First-principles data

r²SCAN run on monoclinic Y-Sc-Ag compound YSc₂Ag₆ [C2/m] finished: Y 4d orbital occupancy per atom = 2.3, DOS-weighted average of E − EF over occupied Y 4d states = -2.47 eV, Sc 3d orbital occupancy per atom = 1.9, DOS-weighted average of E − EF over occupied Sc 3d states = -1.83 eV, Ag 4d orbital occupancy per atom = 9.8, DOS-weighted average of E − EF over occupied Ag 4d states = -5.30 eV
B3PW91 run on Al3NP2 [P3m1], -1% biaxial strain in the (0001) plane finished: computed lowest direct bandgap = 1.275 eV
r²SCAN run on Ba2Pd2Al3 [C2/m] finished: color coordinate L* = 76, CIELAB a* = 1, colour coordinate b* = 6, CIELAB chroma = 6
r²SCAN run on tetragonal Ba-Ag-Ga-Al compound Ba₂AgGa₃Al₄ [P4̄m2], neutral missing Ga atom, Wyckoff position 1b (0.5, 0.5, 0), in the Ga-rich limit (remark: ends as Al on Ga's site beside a vacancy of Al) finished: formation energy without structural relaxation = 1.93 eV, net magnetic moment change Δμ = 0.0 Bohr magnetons
TASK run on 1T-niobium ditelluride finished: average DOS within approximately ±0.2 eV of the Fermi level = 0.583 states/eV per atom, average electron speed at the Fermi level = 4.853 10⁵ m/s
r²SCAN run on ErCoGa [Pnma] finished: mean net atomic charge of Er from Bader analysis = 1.46 e, mean net atomic charge of Co from Bader analysis = -0.76 e, mean net atomic charge of Ga from Bader analysis = -0.69 e
r²SCAN run on tetragonal Co-Pd compound Co₃Pd₅ [P4/nmm] finished: K0 = 177 GPa
r²SCAN run on tetragonal Pd-Cu-Ag compound Pd₂Cu₅Ag [I4/mmm] finished: Im ε_inter at ħω = 3 eV = 9.3, Im ε_inter at ħω = 5 eV = 4.8
r²SCAN run on hexagonal Lu-In compound Lu₂In [P6₃/mmc], (0001) facet, terminated by half a layer of Lu, with LuIn beneath finished: E_surf = 1.32 J m-2
r²SCAN run on beta-BaZn₂As₂ [I4/mmm] finished: average volume of barium atoms by Bader partitioning = 27.4 Å3, average volume of zinc atoms by Bader partitioning = 14.5 Å3, average volume of arsenic atoms by Bader partitioning = 29.5 Å3
r²SCAN run on tetragonal yttrium tin silicide Y₂SnSi₂ [P4/mbm] finished: total DOS at the Fermi energy calculated with SOC = 0.41 per eV per atom
r²SCAN run on triclinic silver dimolybdate [P1̄] finished: volume per atom = 13.7 Å³/atom [lab value: volume = 13.36 Å³/atom (diffraction)]
HSEsol run on triclinic KAg₂SbS₃ [P1̄] finished: computed direct band gap = 2.54 eV
r2SCAN+rVV10 run on Ho(0001) (P6₃/mmc)/CaGe₂O₅(101̄) (P1̄) interface, lattice match 2 finished: shortest interfacial contact distance = 2.11 angstrom, interface dipole potential = -2.00 eV
r²SCAN run on hexagonal zirconium aluminum carbide Zr₅Al₃C [P6₃/mcm] finished: phonon energy at which the cumulative resistivity at 77 K reaches 50% of its total = 4.7 meV
r²SCAN run on monoclinic Pd₈Si₂S [C2/m] finished: color coordinate L* = 78, CIELAB a* = 1, colour coordinate b* = 3, CIELAB chroma = 3
LDA run on indium(III) antimonide finished: vL = 3.61 km s⁻¹, transverse speed of sound = 1.95 km s⁻¹, Debye temp. = 199 K [lab value: longitudinal speed of sound = 3.59 km/s (293 K), transverse speed of sound = 1.91 km/s (293 K), Debye temperature = 200 K (calorimetric, limit at 0 K)]
r2SCAN+rVV10 run on Pnma NaMgF3(001) on P21/c Ba2TiO4(10-1) finished: work of separation W_sep = 0.97 J m-2, shortest interfacial contact distance = 1.95 angstrom, interface dipole potential = 0.65 eV
r²SCAN run on BaIrGa3 [Pm-3m] finished: K0 = 85 GPa
r2SCAN+rVV10 run on rhombohedral cesium lanthanum cerium sulfide Cs₃La₃CeS₈ [R3̄m] finished: Ce 4f orbital occupancy per atom = 1.0, VBM-referenced center of mass of the occupied Ce 4f partial DOS = -0.41 eV, S 3p orbital occupancy per atom = 4.8, VBM-referenced center of mass of the occupied S 3p partial DOS = -0.98 eV
r²SCAN run on La4Ni3Rh [Pmm2] finished: Rh 4d orbital occupancy per atom = 8.4, DOS-weighted average of E − EF over occupied Rh 4d states = -2.42 eV
r²SCAN run on tetragonal Ir-Hf-In compound Ir₂HfIn [I4/mmm] finished: enthalpy of formation = -0.77 eV atom⁻¹
HSE06 + SOC run on orthorhombic barium magnesium silicide BaMgSi [Pnma] finished: undoped c-axis Seebeck coefficient at 300 K = 382 μV/K, undoped c-axis Seebeck coefficient at 600 K = 201 μV/K, undoped c-axis Seebeck coefficient at 900 K = 119 μV/K
r²SCAN run on tetragonal Mg-In-Al compound Mg₉In₂Al [P4/mmm] finished: bare Drude plasma energy = 7.55 eV, minimum Drude plasma frequency over polarization directions = 7.27 eV, lowest plasmon energy ħω_pl = 11.61 eV, plasmonic FOM (−Re ε/Im ε) at 633 nm = 1.6, fraction of incident sunlight absorbed by an opaque specimen = 16 %, T_vis of a 10 nm film = 18 %